compound	symmetry	case	measured	method	remark	result
amorphous 59Bi₂O₃·41Nb₂O₅	-	-	-	r2SCAN+rVV10	a learned potential made the glass; this method failed its lab check; its conductivities tend to be low	thermal conductivity at 100 K from Allen-Feldman theory 0.303 W m-1 K-1; thermal conductivity at 150 K from Allen-Feldman theory 0.406 W m-1 K-1; thermal conductivity at 200 K from Allen-Feldman theory 0.482 W m-1 K-1; thermal conductivity at 250 K from Allen-Feldman theory 0.537 W m-1 K-1; thermal conductivity at 400 K from Allen-Feldman theory 0.625 W m-1 K-1; thermal conductivity at 500 K from Allen-Feldman theory 0.653 W m-1 K-1
AsCe₆Mg₂₃	Fm3̄m	-	-	DFT (r2SCAN)	-	reflectivity for light of wavelength 450 nm 60 %; reflectivity for light of wavelength 550 nm 58 %; reflectivity for light of wavelength 633 nm 61 %; reflectivity for light of wavelength 650 nm 61 %
ordered W₀.₂₅Mo₀.₇₅P₁.₅As₀.₅	Cm	-	-	DFT (r2SCAN)	-	ΔEf -0.45 eV/atom
U2SbN2	I4/mmm	-	-	SevenNet-l3i5 (machine-learned potential)	-	VRH shear modulus G 39.89 GPa; aggregate Young's modulus Y (VRH) 104.9 GPa; C11 155.9 GPa; C12 102.2 GPa; C13 55.44 GPa; C33 129.6 GPa
GaOZr₃	Cmcm	-	-	DFT (r2SCAN)	-	Vzz(Ga) 4.48 ×10²¹ V/m²; EFG asymmetry parameter η at the Ga site 0.90; magnitude of CQ(Ga) 18.5 MHz; highest nuclear quadrupole resonance frequency of gallium 10.4 MHz; Vzz(O) 1.78 ×10²¹ V/m²; EFG asymmetry parameter η at the O site 0.31
AgAuBr₃	P1̄	-	-	r2SCAN+rVV10	-	Ag-4d N(EF) per eV per Ag atom 0.098; Au-5d N(EF) per eV per Au atom 0.33; Br-4p N(EF) per eV per Br atom 0.23
Cd5SeTe4	R3m	-1% biaxial strain in the (0001) plane	-	Stillinger-Weber (force field)	-	E_strain 1.804 meV per atom; avg. in-plane stress (+ = tension) -0.892 GPa
carbon (C)	Fd3̄m	Mg_C-S_C complex	-	DFT (r2SCAN)	-	(2+/+) level relative to the valence band maximum -0.23 eV; (+/0) level relative to the valence band maximum 0.73 eV; (0/2-) level relative to the valence band maximum 4.63 eV
RuPt5	C2/m	-	-	DFT (r2SCAN)	-	magnetic moment 0.00 μ_B/atom
BiSe₃Sr	P2₁2₁2₁	-	-	r2SCAN+rVV10 shifted to the HSE06 gap	-	n(0) 3.47; high-frequency relative permittivity 12.0; 589 nm refractive index 4.12; optical birefringence (λ → ∞) 0.745; birefringence value (Δn) at λ = 589 nm 1.197; direct absorption onset at α = 1 μm⁻¹ 1.15 eV
Zn8SeTe7	P-42m	-	-	PBEsol+D3(BJ)	doubtful: it includes the strain energy of another functional's geometry	ΔEf -0.34 eV/atom
Co₂SiTi	Fm3̄m	-	formation enthalpy = -245.6 kJ/mol, or -0.6364 eV/atom (powder, 298 K, high-temperature direct synthesis calorimetry)	DFT (PBEsol)	-	ΔEf -0.73 eV/atom
BaMo3O10	P21/c	-	-	DFT (r2SCAN)	-	ΔEf -2.36 eV/atom
NiAgAu	P4/nmm	-	-	DFT (r2SCAN)	-	bandgap calculated with spin–orbit coupling (SOC) 0.00 eV
ordered Mg₀.₄Cd₀.₆Se	I4̄m2	Cd_Mg, under the most favorable growth conditions for the defect	-	r2SCAN+rVV10 with HSE06 band edges	-	charge-state +2 formation energy (EF at the VB maximum) 0.76 eV; charge-state 0 formation energy (EF at the VB maximum) -0.01 eV
C10Cl8	P21/c	O on Cl's site, site 4e at 0.25 0.57 0.26	-	r2SCAN+rVV10 with HSE06 band edges	-	number of unpaired electrons in the 0 charge state 1; number of unpaired electrons in the -1 charge state 0.00
CdHg₂Te₃	Cc	-	-	r2SCAN+rVV10	without scattering by electrons	lattice thermal conductivity along the a axis at 300 K from the Boltzmann transport equation with r2SCAN 0.54 W m-1 K-1; component of the lattice thermal conductivity tensor along b at 300 K (DFT-r2SCAN, BTE) 0.47 W m-1 K-1; lattice thermal conductivity along [001] at 300 K obtained by solving the BTE with r2SCAN force constants 0.56 W m-1 K-1; average LTC at 300 K excluding isotope scattering, from r2SCAN Boltzmann transport calculations 0.53 W m-1 K-1; largest principal value of the r2SCAN BTE lattice thermal conductivity tensor at 300 K 0.57 W m-1 K-1
a-SiO₂/a-HfO₂ (oxide layer: 75% Ba + 25% Ac)	-	-	-	DFT (r2SCAN)	a learned potential made the glass	shift in threshold voltage -1.21 V; increase in total thickness (Δd) 3.16 Å; E_form per cation w.r.t. crystalline oxide -1.26 eV
MnSiTi	P6̄2m	-	-	DFT (r2SCAN)	-	mean net atomic charge of Ti from Bader analysis 1.32 e; mean net atomic charge of Mn from Bader analysis 0.08 e; mean net atomic charge of Si from Bader analysis -1.40 e
hafnia (HfO₂)	Pmn2₁	-	HfO2 (phase not stated): thermal conductivity = 1.14 W/(m K) (298 to 698 K)	DFT (PBEsol)	-	frequency of the lowest Γ-point optical mode (negative values denote imaginary frequencies) 119.1 cm^-1; average lattice thermal conductivity at 300 K 14.22 W m-1 K-1; lattice thermal conductivity (κxx + κyy + κzz)/3 at 300 K with one isotope per element 14.27 W m-1 K-1
C10H4BrFO3	P212121	-	-	r2SCAN+rVV10	-	mean net atomic charge of C from Bader analysis 0.37 e; mean net atomic charge of H from Bader analysis 0.15 e; mean net atomic charge of O from Bader analysis -1.19 e; mean net atomic charge of Br from Bader analysis 0.00 e; mean net atomic charge of F from Bader analysis -0.69 e
AlPd₃	I4/mmm	-	-	DFT (r2SCAN)	-	magnetic moment 0.00 μ_B/atom
Cs2Cu2ZrTe4	C222	-	-	r2SCAN+rVV10	-	elastic shear modulus 17.0 GPa; Young's modulus of elasticity 42.2 GPa; Poisson ratio 0.24; ρ 5.55 g/cm³; bulk modulus B 26.6 GPa; elastic anisotropy index Aᵁ 0.29
rhodium tetrafluoride (RhF₄)	Cmmm	-	-	r2SCAN+rVV10	-	maximum sphere-projected spin moment 0.49 μB